{"formula": "TTB-type K₂CeNb₅O₁₅", "xc": "r2SCAN+U", "effective valence band density of states (300 K) [per cm³]": 9.4e+20, "energy offset ΔE to the next same-spin valence band [eV]": 0.00, "absolute energy difference between the majority- and minority-spin VBMs [eV]": 1.86}
{"formula": "ZrTi₂Ni₂Pd₂As₄", "sg": "Pm", "xc": "r2SCAN meta-GGA", "EFG V_zz (Zr) [×10²¹ V/m²]": 4.80, "η_Q(Zr)": 0.64, "size of the Zr NMR quadrupolar coupling C_Q [MHz]": 20.4, "highest Zr NQR frequency [MHz]": 5.73}
{"formula": "Mg₅S₄Te", "sg": "I4̄m2", "case": "+1.5% biaxial strain in the (001) plane", "xc": "mBEEF", "volume [Å³/atom]": 25}
{"formula": "LuHCl", "sg": "R-3m", "xc": "r2SCAN+D3(BJ)", "lattice parameter a [angstrom]": 3.607, "cell parameter along the c axis [angstrom]": 26.89, "mass density [g cm⁻³]": 6.954, "mean NN distance [angstrom]": 2.298}
{"formula": "CoAl₅", "sg": "I4/mcm", "xc": "r2SCAN meta-GGA", "phonon-limited basal-plane resistivity at 300 K [micro-ohm cm]": 35.68, "c-axis ρ_e-ph at 300 K [micro-ohm cm]": 50.34, "λ_ep": 0.265, "electronic MFP λ_e (T = 300 K) [nm]": 8.031}
{"formula": "K₂LiP", "sg": "Cmcm", "xc": "r2SCAN meta-GGA", "frequency of the lowest Γ-point optical mode (negative values denote imaginary frequencies) [1/cm]": 78.04}
{"formula": "SrMnNpO₅", "sg": "P1̄", "xc": "r2SCAN+U", "effective valence band density of states (300 K) [per cm³]": 1.2e+20, "energy offset ΔE to the next same-spin valence band [eV]": 0.14, "absolute energy difference between the majority- and minority-spin VBMs [eV]": 1.51}
{"formula": "Er₃Cu₄Si₄", "sg": "Immm", "xc": "r2SCAN meta-GGA", "shear modulus of elasticity [GPa]": 87.0, "tensile modulus [GPa]": 210, "Poisson's ratio": 0.21, "mass density [g cm⁻³]": 8.06, "modulus of hydrostatic compression [GPa]": 119, "elastic anisotropy index Aᵁ": 0.07}
{"formula": "C₄₆H₅₄Si₂", "sg": "P1̄", "xc": "r2SCAN+D3(BJ)", "remark": "doubtful: the cell isn't fully relaxed; without LO-TO splitting", "ω_max(Γ) [1/cm]": 3218}
{"formula": "K2SrCd2S4", "sg": "C2/m", "xc": "r2SCAN meta-GGA", "frequency of the lowest Γ-point optical mode (negative values denote imaginary frequencies) [1/cm]": 49.91}
{"formula": "Ca₄MgRh", "sg": "C2/c", "xc": "r2SCAN meta-GGA", "average Bader charge of Ca [e]": 1.12, "average Bader charge of Mg [e]": -2.09, "average Bader charge of Rh [e]": -2.38}
{"formula": "hexagonal MoS₂(0001) with a cubic BP(111)B overlayer", "xc": "r2SCAN+rVV10", "interface separation energy [J/m^2]": 0.525, "d_min (film–substrate) [angstrom]": 1.97, "interface dipole (ID) [eV]": 0.511}
{"formula": "Ca₅AuZn₂", "sg": "I4/mcm", "xc": "r2SCAN meta-GGA", "ħω_p [eV]": 2.70, "rms electron group velocity at E_F [×10⁵ m/s]": 3.10, "figure of merit ρ_0λ [×10⁻¹⁶ Ω m²]": 23.3, "minimum unscreened plasma frequency [eV]": 2.35, "largest intraband plasma frequency [eV]": 2.85, "ρλ along the most favorable axis [×10⁻¹⁶ Ω m²]": 21.8}
{"formula": "C₁₀H₁₀O₄", "sg": "P2₁/c", "xc": "r2SCAN+rVV10", "E_hull [meV/atom]": 206, "atomisation energy per atom [eV per atom]": 5.01, "mass density [g cm⁻³]": 1.44}
{"formula": "BaSiN₂", "sg": "Cmce", "case": "Si-on-N antisite defect, site 8f at 0 0.1 0.42, in the growth that favours it most", "xc": "r2SCAN with HSE06 band edges", "remark": "further charges may be stable", "defect formation energy at the valence band maximum (q = +2) [eV]": 2.97, "defect formation energy at the valence band maximum (q = +1) [eV]": 3.31, "defect formation energy at the valence band maximum (q = 0) [eV]": 4.30, "defect formation energy at the valence band maximum (q = -1) [eV]": 6.39}
{"formula": "zinc-blende GaN", "xc": "revPBE", "lattice parameter a [angstrom]": 4.574, "expt.": "a = 4.52 Å (cubic, 300 K)"}
{"formula": "Cu₂ZnSiTeSe₃", "sg": "P1", "xc": "r2SCAN+rVV10", "bulk modulus K [GPa]": 70}
{"formula": "Ge₂TeS", "sg": "P2₁/m", "xc": "r2SCAN+SOC", "remark": "The undoped crystal's own electrons and holes change the coefficient by 10 μV/K or more up to 10¹⁸ per cm³ at 600 K and up to 10¹⁹ at 900 K, and the second set's often at heavier doping and lower temperature too. Those values hang on the gap, and on giving electrons and holes the same relaxation time. r2SCAN usually makes a gap too narrow. HSE06 gives these bands a gap of 0.83 eV", "thermoelectric power of the undoped crystal along its least conducting principal axis at 300 K [uV/K]": 432}
{"formula": "Rb₂Li₅B₇O₁₄", "sg": "Ama2", "xc": "r2SCAN meta-GGA", "strongest IR peak position [1/cm]": 1465, "intensity of the strongest IR band [km/mol]": 2167, "total intensity of the IR-active modes [km/mol]": 20099, "highest infrared-active longitudinal optical mode frequency [1/cm]": 1539}
{"formula": "tetragonal Nb₃Si₂(100) with a fcc Pt(111) overlayer, lattice match 3", "xc": "r2SCAN+rVV10", "interface separation energy [J/m^2]": 5.21, "d_min (film–substrate) [angstrom]": 2.33, "Φ(Pt) − Φ(Nb₃Si₂) [eV]": 2.40}
{"formula": "Cs₂NaBiCl₆", "sg": "R3̄", "xc": "r2SCAN+rVV10", "volume [Å³/atom]": 31, "expt.": "Cs2NaBiCl6 (Fm-3m): volume 31.87 Å³/atom (298 K, diffraction)"}
{"formula": "La₄Ni₂Zn₃", "sg": "C2/m", "xc": "r2SCAN meta-GGA", "energy width ΔE of the hyperbolic window [eV]": 0.00, "average imaginary part of the interband relative permittivity (800–2500 nm)": 46}
{"formula": "Sr₂MnScSe₅", "sg": "Cmc2₁", "xc": "r2SCAN+rVV10", "density of states at the Fermi level [per eV per atom]": 0.22}
{"formula": "InGaS₃", "sg": "Cmc2₁", "case": "Sn on the In site, in the growth that favours it most", "xc": "r2SCAN+rVV10 with HSE06 band edges", "defect formation energy at the valence band maximum (q = +1) [eV]": -1.25, "defect formation energy at the valence band maximum (q = 0) [eV]": 0.69, "defect formation energy at the valence band maximum (q = -1) [eV]": 2.85}
{"formula": "BiCoTeO₆", "sg": "P3̄1c", "xc": "r2SCAN+U", "Bi 6s orbital occupancy per atom": 1.8, "DOS-weighted average of E − E_VBM over occupied Bi 6s states [eV]": -8.17, "Bi 6p orbital occupancy per atom": 1.2, "DOS-weighted average of E − E_VBM over occupied Bi 6p states [eV]": -4.39, "Co 3d orbital occupancy per atom": 7.1, "DOS-weighted average of E − E_VBM over occupied Co 3d states [eV]": -2.22}
{"formula": "MgPt₈In₂", "sg": "Immm", "xc": "r2SCAN meta-GGA", "N_5d(E_F) of Pt in states/(eV·Pt atom)": 0.82, "N_5s(E_F) of In in states/(eV·In atom)": 0.049, "N_5p(E_F) of In in states/(eV·In atom)": 0.24}
{"formula": "PtS", "sg": "P42/mmc", "xc": "r2SCAN meta-GGA", "distance between the nearest platinum and sulfur atoms [angstrom]": 2.32}
{"formula": "K₃Tl₂AcO₆", "sg": "C2/m", "xc": "r2SCAN meta-GGA", "splitting of the top two valence bands [eV]": 0.02}
{"formula": "Cs₂InCrI₆(110) surface", "sg": "Fm3̄m", "case": "8.3 Å film", "xc": "PBEsol+DMFT", "remark": "not the ground state", "largest local d moment surviving at long times in the paramagnet [μB]": 3.451, "maximum equal-time d-shell moment [μB]": 3.626}
{"formula": "K₂PtPu₃O₁₂", "sg": "P1", "xc": "r2SCAN meta-GGA", "density of states effective mass for electrons [m0]": 2.9, "300 K effective density of conduction-band states N_C [per cm³]": 1.3e+20, "splitting between the lowest CB and the next like-spin CB [eV]": 0.16, "energy distance to the bottom of the conduction band of opposite spin [eV]": 0.20, "effective mass (holes) [m0]": 2.3, "density-of-states mass m_d* for holes [m0]": 5.6}
{"formula": "Cs₃RbTlBr₅", "sg": "P1", "xc": "r2SCAN meta-GGA", "aggregate shear-wave velocity V_S [km/s]": 1.173, "Debye characteristic temperature from elastic data [K]": 109.7}
{"formula": "SiC", "case": "V migration by the interstitial mechanism, 3C, charge 0, unpaired electrons: 5", "xc": "RPA+ on HSE06's orbitals", "remark": "In r2SCAN, at the highest saddle, a mostly filled level lies 0.13 eV above the host's conduction edge, so with that method's gap the defect may not hold this charge there; If the spin changes on the way, to 3 unpaired electrons, the barrier in r2SCAN could be as low as 2.88 eV; If the spin changes on the way, to 3 unpaired electrons, the barrier in HSE06 could be as low as 2.90 eV; If the spin changes on the way, to 1 unpaired electrons, the barrier in r2SCAN in the smaller cell could be as low as 3.09 eV; this method missed its lab check", "ΔE_m for three-dimensional migration [eV]": 3.70}